formula & space group & experiment & method & result \\
\hline
Mn1 Pd4 Ti3 & P4/mmm & - & DFT-r2SCAN & energy above hull 38 meV/atom; cohesive energy 4.72 eV/atom; states at Fermi level 0.83 per eV per atom; unenhanced Sommerfeld coefficient 15.60 mJ/(mol K²); density 8.48 g/cm³ \\
Ba3 Mg4 Pd4 & Immm & - & DFT-r2SCAN & energy above hull 44 meV/atom; cohesive energy 3.17 eV/atom; states at Fermi level 0.41 per eV per atom; unenhanced Sommerfeld coefficient 10.7 mJ/(mol K²); density 5.57 g/cm³ \\
La1 Ni9 Sr2 & R-3m & - & DFT-r2SCAN & energy above hull 74 meV/atom; cohesive energy 4.18 eV/atom; states at Fermi level 0.61 per eV per atom; unenhanced Sommerfeld coefficient 17.3 mJ/(mol K²); density 7.63 g/cm³ \\
Co1 Nb3 Se6 & P6322 & - & DFT-r2SCAN & energy above hull 2 meV/atom; cohesive energy 4.85 eV/atom; states at Fermi level 0.39 per eV per atom; unenhanced Sommerfeld coefficient 9.1 mJ/(mol K²); density 6.74 g/cm³ \\
C3 Mn2 U2 & C2/m & - & DFT-r2SCAN & energy above hull 0.0 meV/atom; cohesive energy 5.98 eV/atom; states at Fermi level 0.66 per eV per atom; unenhanced Sommerfeld coefficient 10.85 mJ/(mol K²); density 12.16 g/cm³; formation energy with spin-orbit coupling -0.266 eV/atom \\
Co1 Si1 Sr1 & P4/nmm & - & r2SCAN+rVV10 & energy above hull 0.0 meV/atom; cohesive energy 4.34 eV/atom; states at Fermi level 0.47 per eV per atom; unenhanced Sommerfeld coefficient 3.33 mJ/(mol K²); density 4.30 g/cm³ \\
Cu2 Ga1 Y5 & I4/mcm & - & DFT-r2SCAN & energy above hull 40 meV/atom; cohesive energy 4.19 eV/atom; states at Fermi level 1.17 per eV per atom; unenhanced Sommerfeld coefficient 22.08 mJ/(mol K²); density 5.44 g/cm³ \\
As1 Ga1 Ti4 & P4/mcc & - & DFT-r2SCAN & energy above hull 100 meV/atom; cohesive energy 4.68 eV/atom; states at Fermi level 0.47 per eV per atom; unenhanced Sommerfeld coefficient 6.66 mJ/(mol K²); density 5.76 g/cm³ \\
LaPdPtGa & P-3m1 & - & DFT-r2SCAN & energy above hull 49 meV/atom; cohesive energy 5.12 eV/atom; states at Fermi level 0.46 per eV per atom; unenhanced Sommerfeld coefficient 4.32 mJ/(mol K²); density 10.23 g/cm³; formation energy with spin-orbit coupling -0.963 eV/atom \\
Ag1 Au3 Ba2 & Fmmm & - & DFT-r2SCAN & energy above hull 0.0 meV/atom; cohesive energy 3.57 eV/atom; states at Fermi level 0.31 per eV per atom; unenhanced Sommerfeld coefficient 4.32 mJ/(mol K²); density 9.42 g/cm³; formation energy with spin-orbit coupling -0.689 eV/atom \\
B2 C2 Y1 & I4/mcm & B2 C2 Y1 (P4/mbm): Sommerfeld coefficient 3.15 mJ/(mol K²) (below 1.6 K, by heat capacity, on a textured polycrystal) & DFT-r2SCAN & energy above hull 13 meV/atom; cohesive energy 6.87 eV/atom; states at Fermi level 0.15 per eV per atom; unenhanced Sommerfeld coefficient 1.80 mJ/(mol K²); density 4.37 g/cm³ \\
ZrCo2Ga5 & I4/mmm & - & DFT-r2SCAN & energy above hull 20 meV/atom; cohesive energy 4.02 eV/atom; states at Fermi level 0.38 per eV per atom; unenhanced Sommerfeld coefficient 7.20 mJ/(mol K²); density 8.04 g/cm³ \\
MgRhSb & Pnma & - & DFT-r2SCAN & energy above hull 88 meV/atom; cohesive energy 3.75 eV/atom; states at Fermi level 0.54 per eV per atom; unenhanced Sommerfeld coefficient 3.81 mJ/(mol K²); density 7.12 g/cm³; formation energy with spin-orbit coupling -0.513 eV/atom \\
Co1 Ru1 Zr2 & Fm-3m & - & DFT-r2SCAN & energy above hull 25 meV/atom; cohesive energy 6.09 eV/atom; states at Fermi level 0.41 per eV per atom; unenhanced Sommerfeld coefficient 3.88 mJ/(mol K²); density 8.35 g/cm³ \\
Al2 Au1 Pt1 Sr1 & P4/nmm & - & DFT-r2SCAN & energy above hull 41 meV/atom; cohesive energy 4.50 eV/atom; states at Fermi level 0.51 per eV per atom; unenhanced Sommerfeld coefficient 6.00 mJ/(mol K²); density 8.63 g/cm³; formation energy with spin-orbit coupling -0.881 eV/atom \\
YMgInGe2 & P3m1 & - & DFT-r2SCAN & energy above hull 0.0 meV/atom; cohesive energy 3.75 eV/atom; states at Fermi level 0.09 per eV per atom; unenhanced Sommerfeld coefficient 1.10 mJ/(mol K²); density 5.31 g/cm³ \\